{"compound": "w-AlN", "measured": "band gap 5.9 eV (wurtzite, 300 K)", "method": "HSE06@PBE", "calculated smallest direct gap [eV]": 5.539}
{"compound": "greenockite (CdS)", "measured": "band gap 2.42 eV (bulk)", "method": "PBE0", "calculated smallest direct gap [eV]": 2.935}
{"compound": "TiPbO₃", "space_group": "P4mm, tetragonal", "system": "at a pressure of 8 GPa", "method": "HSEsol", "calculated smallest direct gap [eV]": 2.788}
{"compound": "LaLuAl2O6", "space_group": "Imm2", "method": "PBE0@PBE", "calculated smallest direct gap [eV]": 7.108}
{"compound": "ordered MgSnS₁.₅Se₀.₅", "space_group": "Cm, monoclinic", "method": "DFT-LDA", "calculated smallest direct gap [eV]": 0.635}
{"compound": "CdF₂", "system": "nanosheet, two stacked monolayers, same orientation, fluorine above deeper-lying fluorine", "method": "PBE+D3(BJ)", "calculated smallest direct gap [eV]": 3.477}
{"compound": "cubic ZnS", "system": "-1% (001) biaxial strain", "measured": "unstrained ZnS (zinc blende, F-43m): band gap 3.7 eV", "method": "GGA-PBEsol", "calculated smallest direct gap [eV]": 2.094}
{"compound": "ordered HfSi₀.₅Ge₀.₅O₄", "space_group": "P2/m, monoclinic", "method": "HSE", "calculated smallest direct gap [eV]": 3.497}
{"compound": "cristobalite-type BPO4", "space_group": "I-4", "system": "+3% biaxial strain in the (100) plane, other dimensions held", "method": "GLLB-SC", "calculated smallest direct gap [eV]": 11.60}
{"compound": "SnHfPb₂O₆", "space_group": "P4/mmm, tetragonal", "method": "HSE", "calculated smallest direct gap [eV]": 3.620}
{"compound": "ordered Sn₀.₅Ge₀.₂₅Si₀.₂₅", "space_group": "P4̄m2, tetragonal", "system": "+1% uniaxial strain parallel to [001]", "method": "B3LYP", "calculated smallest direct gap [eV]": 0.975}
{"compound": "hexagonal La₂O₂S", "method": "HSE06@PBE", "calculated smallest direct gap [eV]": 4.849}
{"compound": "TiSi₂O₆", "space_group": "C222, orthorhombic", "system": "-1% (001) biaxial strain", "method": "r²SCAN", "calculated smallest direct gap [eV]": 4.609}
{"compound": "rutile SnO₂", "system": "-2% (001) biaxial strain", "measured": "SnO2 (P42/mnm): band gap 3.6 eV (n-type)", "method": "GGA-PBEsol", "calculated smallest direct gap [eV]": 1.102}
{"compound": "ordered In₀.₅Ga₀.₅As", "space_group": "P3m1, trigonal", "system": "(112̄0) face, 4.2 Å thin film", "measured": "bulk In0.5Ga0.5As (alloy, F-43m): band gap 0.75 eV", "method": "HSE03", "calculated smallest direct gap [eV]": 2.244}
{"compound": "cubic Rb₂Se", "system": "at a pressure of 1 GPa", "method": "PBEsol+D3+SOC", "calculated smallest direct gap [eV]": 2.251}
{"compound": "AlSrSiH", "space_group": "P3m1, trigonal", "system": "biaxially strained by -2.25% in the (0001) plane, cell otherwise fixed", "method": "GGA-PBEsol", "calculated smallest direct gap [eV]": 1.437}
{"compound": "GeSi₂C₃", "space_group": "P6₃mc, hexagonal", "method": "HSE06@PBE", "calculated smallest direct gap [eV]": 4.119}
{"compound": "RbO₃I", "space_group": "R3m, rhombohedral", "measured": "band gap 4.0 eV (powder)", "method": "optB88-vdW", "calculated smallest direct gap [eV]": 2.473}
{"compound": "cubic K₃Sb", "measured": "band gap 1.4 eV (cubic, p-type photocathode)", "method": "SCAN", "calculated smallest direct gap [eV]": 1.310}
{"compound": "hexagonal LiO", "system": "at a pressure of 6 GPa", "measured": "LiO (P63/mmc) at ambient pressure: optical gap 3.0 eV (powder, 295 K, UV/Vis diffuse reflectance)", "method": "HSEsol", "calculated smallest direct gap [eV]": 4.486}
{"compound": "ordered Mg₀.₅Zn₀.₅O", "space_group": "P3m1, trigonal", "system": "+4.5% uniaxial strain parallel to [0001]", "measured": "Mg0.5Zn0.5O (alloy, P63mc): band gap 4.5 eV (film)", "method": "DFT-LDA", "calculated smallest direct gap [eV]": 1.635}
{"compound": "rock-salt NaI", "measured": "band gap 5.9 eV (rock salt, mostly low-temperature values)", "method": "GW (G₀W₀@PBE)", "calculated smallest direct gap [eV]": 5.552}
{"compound": "antifluorite Li₂Se", "space_group": "Fm3̄m, cubic", "system": "at a pressure of 6 GPa", "method": "WC", "calculated smallest direct gap [eV]": 3.846}
{"compound": "GaSrGeH", "space_group": "P3m1, trigonal", "system": "+1.5% (0001) biaxial strain", "method": "GGA-PBE", "calculated smallest direct gap [eV]": 0.189}
{"compound": "B1 BaSe", "system": "+0.5% (001) biaxial strain", "measured": "unstrained BaSe (NaCl type, Fm-3m): smallest direct gap 3.66 eV (single crystal, 2 K, direct gap at X point)", "method": "GGA-PBEsol", "calculated smallest direct gap [eV]": 2.030}
{"compound": "ordered YScAl₀.₅In₁.₅N₄", "space_group": "P2, monoclinic", "system": "+0.75% uniaxial strain parallel to [001]", "method": "B3LYP", "calculated smallest direct gap [eV]": 2.499}
{"compound": "HfSiO₄", "space_group": "F4̄3m, cubic", "system": "(110) face, 8.7 Å thin film", "method": "PBE0@PBE", "calculated smallest direct gap [eV]": 3.251}
{"compound": "rock-salt AgBr", "measured": "AgBr (phase not stated): smallest direct gap 4.44 eV (4.2 K, exciton peak plus binding energy, optical absorption)", "method": "HSE", "calculated smallest direct gap [eV]": 3.784}
{"compound": "3C-SiC", "space_group": "F-43m", "system": "at 10 GPa", "measured": "SiC (3C, F-43m) at ambient pressure: smallest direct gap 6.0 eV (298 K)", "method": "r²SCAN", "calculated smallest direct gap [eV]": 5.126}
{"compound": "B1 SrTe", "system": "+1.2% (110) biaxial strain", "measured": "unstrained SrTe (Fm-3m): smallest direct gap 3.6 eV (optical spectroscopy)", "method": "GW (G₀W₀@PBE)", "calculated smallest direct gap [eV]": 3.503}
{"compound": "antifluorite Mg₂Si", "system": "-0.75% (001) biaxial strain", "measured": "unstrained Mg2Si (Fm-3m): smallest direct gap 2.17 eV", "method": "WC", "remark": "doubtful: the gap is so narrow that the bands may be crossed or inverted", "calculated smallest direct gap [eV]": 1.926}